{"formula": "α-Pt₂Si", "case": "at 2.5 GPa", "measured": "Pt2Si (I4/mmm) at ambient pressure: volume 15.49 Å³/atom (diffraction)", "xc": "LDA", "mean atomic volume [Å³/atom]": 15}
{"formula": "MoTi₂N₃", "sg": "#139", "xc": "PET-OMAD-S (machine-learned potential)", "min. optical phonon freq. at Γ (imag. as negative) [1/cm]": -34.09}
{"formula": "AlGa₃N₄", "sg": "#215", "case": "Mg incorporated on the Al sublattice (Mg_Al), 1 in 4", "xc": "GGA-PBEsol", "substitution energy [eV]": 3.0}
{"formula": "CdZnSSe", "sg": "P3m1", "xc": "GGA-PBEsol", "min. optical phonon freq. at Γ (imag. as negative) [1/cm]": 46.47, "κl,avg (300 K) [W/m-K]": 10.00, "phonon thermal conductivity perpendicular to the c-axis at 300 K [W/m-K]": 10.24, "lattice thermal conductivity in the c direction at 300 K [W/m-K]": 9.536, "Tr(κL)/3 at 300 K with zero isotopic mass variance [W/m-K]": 10.38}
{"formula": "In2TeSe", "sg": "P3m1", "case": "sheet, 3 layers", "xc": "SevenNet-0+D3(BJ) (machine-learned potential)", "energy of cleavage [J m-2]": 0.3}
{"formula": "BaCrCl₄", "sg": "#140", "case": "double counting: following, kelvin: 600", "xc": "PBEsol+DMFT at 600 K, paramagnetic", "DMFT band gap in the paramagnetic phase [eV]": 2.5, "maximum persistent local magnetic moment along one axis in the paramagnetic state (DMFT) [μ_B]": 4.0, "largest DMFT instantaneous local moment m_inst along the spin quantisation axis [μ_B]": 4.03}
{"formula": "beta1-Ni₃Si", "case": "-2.4% uniaxial strain along [110]", "xc": "GGA-PBE", "average vF [10⁵ m/s]": 1.680, "strain-induced change in total energy [meV per atom]": 6.215, "uniaxial stress (+ tensile, − compressive) [GPa]": -7.896}
{"formula": "Hf₃Cu₄Si₄", "sg": "#71", "xc": "r²SCAN", "mean atomic volume [Å³/atom]": 15}
{"formula": "B₂PN", "sg": "#115", "xc": "GGA-PBEsol", "highest zone-center phonon frequency of the computed cell [1/cm]": 997.0, "energy of mixing ΔE_mix (reference states: BP and BN, both in space group F-43m) [meV per atom]": 529.8}
{"formula": "CuAu-ordered InGaSb2", "sg": "P-4m2", "xc": "PET-OMAD-S (machine-learned potential)", "mean atomic volume [Å³/atom]": 32}
{"formula": "SrTl2P2", "sg": "R-3m", "xc": "r2SCAN with spin-orbit coupling", "signed inversion gap at the r2SCAN level (positive if normal, negative if inverted) [eV]": -0.60}
{"formula": "Zn₂GaTaN₄", "sg": "#82", "xc": "r²SCAN", "mass per unit volume [g/cc]": 7.43, "energy relative to the most stable decomposition products [meV per atom]": 9, "cohesive energy per atom [eV/atom]": 4.78}